{"compound": "antifluorite sodium oxide", "method": "PBE0@PBE", "theoretical band gap [eV]": 4.2}
{"compound": "Hg3Sb2Se6", "space_group": "I-43m", "method": "r2SCAN+rVV10", "theoretical band gap [eV]": 1.9}
{"compound": "vacancy-ordered double perovskite cesium hexachlorostannate", "lab value": "optical gap 4.89 eV (powder, diffuse reflectance)", "method": "HSE06", "theoretical band gap [eV]": 3.9}
{"compound": "hexagonal Li2Ir", "space_group": "No. 194", "method": "r²SCAN", "theoretical band gap [eV]": 0.0}
{"compound": "trigonal CsRbK2(O2)2", "space_group": "No. 164", "method": "HSE06", "theoretical band gap [eV]": 3.3}
{"compound": "LuY2O4F", "space_group": "C2/m", "method": "HSE06", "theoretical band gap [eV]": 5.0}
{"compound": "Tl4ZrS4", "space_group": "P21/c", "method": "HSE06", "theoretical band gap [eV]": 2.8}
{"compound": "omega-tungsten diboride", "lab value": "band gap 0 eV (metallic, no gap)", "method": "PBE", "theoretical band gap [eV]": 0.0}
{"compound": "rhombohedral BaIn2W2O8", "space_group": "No. 166", "method": "HSE06", "theoretical band gap [eV]": 1.8}
{"compound": "cubic sodium nitride", "space_group": "No. 221", "method": "HSE06", "theoretical band gap [eV]": 0.0}
{"compound": "tetragonal Al2AsP", "space_group": "No. 115", "method": "r²SCAN", "theoretical band gap [eV]": 1.6}
{"compound": "orthorhombic Rb3Mg2HgBi3", "space_group": "No. 67", "method": "HSE06", "theoretical band gap [eV]": 0.2}
{"compound": "ZrSn2GeO8", "space_group": "I-4", "method": "HSE06@PBE", "theoretical band gap [eV]": 3.5}
{"compound": "PbSiGe", "space_group": "Cm", "method": "PBE", "theoretical band gap [eV]": 0.0}
{"compound": "TiRu", "space_group": "Pm-3m", "system": "on the lattice of VRu", "lab value": "unstrained TiRu (B2, Pm-3m): band gap 0 eV (a metal, no gap)", "method": "optB88-vdW", "theoretical band gap [eV]": 0.0}
{"compound": "hexagonal GdZnIn", "space_group": "No. 194", "method": "r²SCAN", "theoretical band gap [eV]": 0.0}